{"compound": "L12 TiAl3", "space_group": "Pm-3m", "system": "-0.75% biaxial strain in the (001) plane", "method": "DFT-PBEsol", "volume [Å³/atom]": 15.3}
{"compound": "NbMo14Al", "space_group": "#65", "method": "DFT-r2SCAN", "volume [Å³/atom]": 15.7}
{"compound": "Sr2SiO4", "space_group": "#11", "method": "DFT-r2SCAN", "volume [Å³/atom]": 14.3}
{"compound": "Ba4CaGe", "space_group": "#166", "method": "DFT-r2SCAN", "volume [Å³/atom]": 56.4}
{"compound": "Cu3GeS4", "space_group": "#121", "method": "DFT-r2SCAN", "volume [Å³/atom]": 18.0, "observed": "Cu3GeS4 (C2/c): volume = 28.57 Å³/atom (296 K, diffraction)"}
{"compound": "Y2Al25N27", "space_group": "#119", "method": "DFT-r2SCAN", "volume [Å³/atom]": 10.9}
{"compound": "NaLiCl2", "space_group": "P4/mmm", "method": "DFT-r2SCAN", "volume [Å³/atom]": 19.7}
{"compound": "TmPaSe4", "space_group": "#12", "method": "r²SCAN+rVV10", "volume [Å³/atom]": 29.5}
{"compound": "Li4UO5", "space_group": "I4/m", "system": "+0.75% biaxial strain in the (001) plane", "method": "MACE-MPA-0 (machine-learned potential)", "volume [Å³/atom]": 10.5}
{"compound": "SrPd2In", "space_group": "Pnma", "method": "DFT-r2SCAN", "volume [Å³/atom]": 22.9}
{"compound": "Sr2Ru3O10", "space_group": "#2", "method": "DFT-r2SCAN", "volume [Å³/atom]": 13.3}
{"compound": "CaBiBO4", "space_group": "#12", "method": "DFT-PBEsol", "volume [Å³/atom]": 13.1}
{"compound": "ScZnRhO4", "space_group": "Imma", "method": "r²SCAN+D3(BJ)", "volume [Å³/atom]": 11.2}
{"compound": "C12H8AgN5Se3", "space_group": "#5", "method": "rVV10", "volume [Å³/atom]": 13.0}
{"compound": "Sr5Cr2N7", "space_group": "P-1", "method": "DFT-r2SCAN", "volume [Å³/atom]": 16.2}
{"compound": "DyCuPb", "space_group": "#186", "method": "DFT-PBEsol", "volume [Å³/atom]": 22.0}